Calculated properties

Formula & Symmetry & System & Method & Remark & Result & experimental value \\
\hline
Ca3CrN3 & #63 & - & r2SCAN & - & distance to the convex hull 0.0 meV/atom; E_coh 4.53 eV per atom; D_calc 3.30 g/cc & - \\
Mn3Al & #139 & - & r2SCAN & - & m(Al) -0.10 μ_B & - \\
Bi0.25Eu0.75VO4 & I41/amd & random alloy & HSE06 & - & calculated Eg 2.99 eV & - \\
Cu2GaAl3 & #115 & - & r2SCAN & - & bulk elastic modulus 105 GPa & - \\
BaMgIrSi & P4/nmm & - & r2SCAN & - & Mg quadrupolar coupling constant CQ (absolute value) 2.55 MHz; highest Mg NQR frequency 0.764 MHz; silicon electric field gradient (Vzz) -0.59 ×10²¹ V/m²; EFG asymmetry parameter η at the Si site 0.00 & - \\
CeNiGe & #194 & - & r2SCAN & - & average QTAIM atomic volume of Ce 20.0 Å³; average QTAIM atomic volume of Ni 16.4 Å³; average QTAIM atomic volume of Ge 21.4 Å³ & - \\
(NH4)4P4S8·2H2O & #55 & - & r2SCAN+rVV10 & - & average QTAIM atomic volume of N 15.4 Å³; average QTAIM atomic volume of H 2.9 Å³; average QTAIM atomic volume of P 13.3 Å³; average QTAIM atomic volume of O 20.5 Å³; average QTAIM atomic volume of S 33.6 Å³ & - \\
C10H12N2O6S2 & #14 & - & r2SCAN+SOC & - & spin-splitting energy ΔE (VB) 0.00 meV; VB spin-splitting coefficient α 0.00 eV Å; conduction band spin-splitting energy 0.00 meV; SOC-induced spin-splitting parameter α (conduction band) 0.00 eV Å & - \\
C6H18Si2S & #15 & - & PET-MAD-S 1.6+D3(BJ) (machine-learned potential) & - & volume 9.9 Å³ per atom & volume 10.43 Å³/atom (100 K, diffraction) \\
SrSn2As2 & #166 & - & PBEsol & - & heat of formation -0.56 eV per atom & - \\
F-43m VFeSb(110) on Pn-3m Cu2O(110) & - & - & r2SCAN+rVV10 with HSE06 band edges & - & valence band offset Ev(film) − Ev(substrate) 0.440 eV; conduction band offset Ec(film) − Ec(substrate) -0.0670 eV & - \\
NiAl2S4 & #12 & - & r2SCAN+rVV10 & - & heat of formation -1.09 eV per atom & - \\
(010)-oriented TiTaO4 surface & #65 & outermost layer O, subsurface TiTaO2 & r2SCAN & - & local magnetic moment of the topmost Ti atoms 0.53 μ_B & - \\
Hf6Se5S & #189 & - & PBEsol & - & volume 18.3 Å³ per atom & - \\
SrPt2Si2 & #129 & - & r2SCAN & - & L* 83; CIELAB red-green coordinate a* -3; b* coordinate in CIELAB colour space 16; chroma in the CIE L*a*b* colour space 16 & - \\
Ba3LaTa3O12 & #160 & - & r2SCAN & - & conduction-band effective mass 2.20 m_0 & - \\
Na2TiOS2 & #14 & conduction electrons & HSE06+SOC & The electrons are so heavy that they may hop rather than move in bands, which the calculation assumes & Seebeck coefficient at 600 K and a carrier concentration of 1e+18 cm⁻³ -808 μV/K; Seebeck coefficient at 600 K and a carrier concentration of 1e+19 cm⁻³ -610 μV/K; Seebeck coefficient at 600 K and a carrier concentration of 1e+20 cm⁻³ -411 μV/K; Seebeck coefficient at 600 K and a carrier concentration of 1e+21 cm⁻³ -215 μV/K & - \\